compound & symmetry & system & experimental value & functional & result \\
\hline
SrAu4Cd2 & I4/mmm & - & - & PBEsol, quasi-harmonic to first order, at constant pressure, with the electrons' part, if any & isobaric heat capacity C$_{p}$ at 300 K (PBEsol) 180.6 J/(mol K) \\
LiMoB$_{4}$ & P6/mmm, #191 & - & - & PBEsol, harmonic & PBEsol first phonon gap edge ratio (upper/lower, 1 if gapless) 1; E$_{ZPE}$ from PBEsol phonons 93.2 meV per atom; vibrational entropy at 298 K (PBEsol) 72.0 J/(mol K); constant-volume heat capacity at 298 K (PBEsol, harmonic approximation) 94.8 J/(mol K) \\
LiTaB$_{4}$ & P6/mmm, #191 & - & - & PBEsol, harmonic, at constant volume & constant-volume heat capacity at 298 K (PBEsol, harmonic approximation) 93.0 J/(mol K) \\
Rb$_{2}$CuInCl$_{6}$ & Fm-3m, #225 & - & - & r2SCAN+rVV10, harmonic & upper bound over lower bound of the lowest forbidden phonon frequency range (DFT-r2SCAN, 1 if there is none) 1.06; E$_{ZPE}$ (r2SCAN) 22.1 meV per atom; DFT (r2SCAN) vibrational entropy at T = 298 K 434 J/(mol K) \\
L12 Ag$_{3}$In & - & under an applied pressure of 5 GPa & Ag3In (alloy, P63/mmc) at ambient pressure: linear thermal expansion coefficient = 18.63 10⁻⁶/K (343 to 523 K, thermomechanical analysis) & DFT-PBEsol & min. optical phonon freq. at Γ (imag. as negative) 109.8 cm-1; mean linear expansion coefficient α at 300 K 15.11 ppm/K; Grüneisen γ(300 K) 2.502; C$_{p}$ at 300 K 101.28 J/(mol K); S at 298.15 K 168.08 J/(mol K) \\
Nb$_{3}$Co$_{3}$Sb$_{4}$ & I-43d, #220 & element: Sb & - & a learned potential, harmonic, on a structure that the potential relaxed and DFT didn't & first phononic band gap edge ratio from a machine-learned interatomic potential (upper/lower, 1 when there is no gap) 1.19; ZPE (MLIP) 31.2 meV per atom; vibrational entropy at 298 K from a machine-learning potential 338 J/(mol K); average vibrational frequency of Sb from a machine-learning potential 150 cm-1; one-dimensional root-mean-square displacement of antimony at 298 K (MLIP) 0.074 Å \\
YAl$_{2}$Si$_{2}$ & P-3m1, #164 & - & - & PET-OMAD-S (machine-learned potential) & min. optical phonon freq. at Γ (imag. as negative) 149.0 cm-1; mean linear expansion coefficient α at 300 K 8.535 ppm/K; Grüneisen γ(300 K) 1.105; C$_{p}$ at 300 K 110.95 J/(mol K); S at 298.15 K 130.80 J/(mol K) \\
Hf$_{2}$Ni$_{2}$SnGe & P-4m2, #115 & - & - & PET-OMAD-S (machine-learned potential) & mean linear expansion coefficient α at 300 K 8.420 ppm/K; Grüneisen γ(300 K) 1.546; C$_{p}$ at 300 K 142.68 J/(mol K); S at 298.15 K 196.50 J/(mol K) \\
Li3SmSb2 & P-3m1 & - & - & PBEsol, harmonic, at constant volume & constant-volume heat capacity at 298 K (PBEsol, harmonic approximation) 135.0 J/(mol K) \\
RuRhSb2 & Pmc21 & element: Sb & - & r2SCAN, harmonic, at constant volume & harmonic heat capacity C$_{V}$ at 298 K (r2SCAN) 94.8 J/(mol K) \\
Al$_{2}$PAs & I-42d, #122 & - & - & PET-OMAD-S (machine-learned potential) & min. optical phonon freq. at Γ (imag. as negative) 98.66 cm-1; mean linear expansion coefficient α at 300 K 3.114 ppm/K; Grüneisen γ(300 K) 0.430; C$_{p}$ at 300 K 85.92 J/(mol K); S at 298.15 K 100.36 J/(mol K) \\
TbNiIn2 & Cmcm & - & - & PBEsol, quasi-harmonic to first order, at constant pressure, with the electrons' part, if any & isobaric heat capacity C$_{p}$ at 300 K (PBEsol) 100.0 J/(mol K) \\
Ag$_{2}$PS$_{3}$ & P-1, #2 & - & - & PET-MAD, harmonic (on a structure that the potential relaxed and DFT didn't) & first phononic band gap edge ratio from a machine-learned interatomic potential (upper/lower, 1 when there is no gap) 1.05; ZPE (MLIP) 38.1 meV per atom; vibrational entropy at 298 K from a machine-learning potential 4.27 k_B per atom; MLIP harmonic C$_{V}$(298 K) 2.68 k_B per atom \\
ScInN$_{2}$ & R-3m, #166 & - & - & DFT-PBEsol & C$_{p}$ at 300 K 81.84 J/(mol K); S at 298.15 K 80.12 J/(mol K); directionally averaged long-wavelength refractive index 3.015; n$_{e}$ − n$_{o}$ -0.088 \\
rock-salt CaS & - & - & linear thermal expansion coefficient = 17 10⁻⁶/K (rock salt, 298 K), heat capacity = 47.4 J/(mol K) (300 K), standard entropy = 13.5 cal/(mol K) (crystalline solid, 298.15 K, low-temperature calorimetry) & DFT-PBEsol & mean linear expansion coefficient α at 300 K 13.41 ppm/K; Grüneisen γ(300 K) 1.457; C$_{p}$ at 300 K 46.80 J/(mol K); S at 298.15 K 55.88 J/(mol K) \\
MgNiGe & Pnma, #62 & element: Ge & - & a learned potential, harmonic, at constant volume, on a structure that the potential relaxed and DFT didn't & MLIP harmonic C$_{V}$(298 K) 69.6 J/(mol K) \\